DFT results

compound & symmetry & case & expt. & functional & remark & result \\
\hline
monoclinic AsRuSe & P2$_1$ & - & - & DFT-r2SCAN & - & electron effective mass 1.10 m0 \\
SrCa5O6 & C2/m & (111) surface, ending in Ca2O2 over SrCaO2 & - & DFT-r2SCAN & - & computed electronic band gap of the surface 3.17 eV \\
C17H17ClN2O3 & P-1 & Cl vacancy & - & DD-RSH-CAM & further charges may be stable & (0/-) thermodynamic transition level above the valence band edge 3.50 eV; (0/-) thermodynamic transition level below the conduction band edge 1.76 eV \\
triclinic FSe & P1 & - & - & r²SCAN+rVV10 & - & conduction-band density-of-states effective mass 1.3 m0; conduction band effective density of states N$_c$ at 300 K 3.8e+19 cm⁻³; splitting between the lowest and second-lowest conduction bands 0.59 eV; effective hole mass 2.2 m0; DOS effective mass m*$_{DOS}$ (holes) 5.4 m0; effective density of states in the valence band at 300 K 3.1e+20 cm⁻³ \\
monoclinic Co$_3$(BO$_3$)(PO$_4$) (cobalt borate phosphate) & Cm & - & - & r²SCAN+U & - & mean Bader atomic volume of cobalt 9.9 Å³; mean Bader atomic volume of boron 1.7 Å³; mean Bader atomic volume of phosphorus 2.7 Å³; mean Bader atomic volume of oxygen 14.0 Å³ \\
Cu2ZnSnS4 & Ama2 & +2.4% uniaxial strain along [100] & unstrained Cu2ZnSnS4 (I-4): volume = 20.02 Å³/atom (293 K, diffraction) & DFT-r2SCAN & - & average volume per atom 20.1 A^3/atom \\
orthorhombic Sc$_2$Mo$_3$O$_{12}$ (scandium molybdate) & Pbcn & Zr atom occupying a Sc lattice site & - & r²SCAN with HSE06 band edges & further charges may be stable & (+/0) thermodynamic transition level above the valence band edge 3.95 eV; (+/0) thermodynamic transition level below the conduction band edge 1.19 eV \\
monoclinic AgCa$_2$ScTe$_4$ & P2/m & electron transport & - & r²SCAN + SOC & The undoped crystal's own electrons and holes change the coefficient by 10 μV/K or more up to 10¹⁹ per cm³ at 600 K and up to 10²⁰ at 900 K, and the second set's often at heavier doping and lower temperature too. Those values hang on the gap, and on giving electrons and holes the same relaxation time. r2SCAN usually makes a gap too narrow. HSE06 gives these bands a gap of 0.77 eV & S (900 K, doping 1e+18 cm⁻³) -47 μV K⁻¹; S (900 K, doping 1e+19 cm⁻³) -131 μV K⁻¹; S (900 K, doping 1e+20 cm⁻³) -214 μV K⁻¹; S (900 K, doping 1e+21 cm⁻³) -73 μV K⁻¹ \\
tetragonal CuNb$_2$ & P4/nmm & - & - & DFT-r2SCAN & - & C11 235 GPa; C12 156 GPa; C13 128 GPa; C33 278 GPa; C44 25.4 GPa; C66 50.3 GPa \\
Sr2ZnS3 & Pnma & - & - & the Bethe-Salpeter equation (on r²SCAN's bands) & - & BSE-calculated electron–hole binding energy of the lowest-lying spin-singlet exciton 0.206 eV; energy of the first non-dark singlet exciton relative to the lowest singlet 150 meV \\
trigonal Ba$_2$Cu$_6$In & P$\bar{3}$m1 & - & - & DFT-r2SCAN & - & density of states within about 0.2 eV of the Fermi energy 0.482 states/eV per atom \\
triclinic Si$_8$TiV$_2$Zr & P1 & neutral interstitial N atom, 36-atom supercell, referenced to the pure elements & - & DFT-PBEsol & - & defect formation energy 0.31 eV \\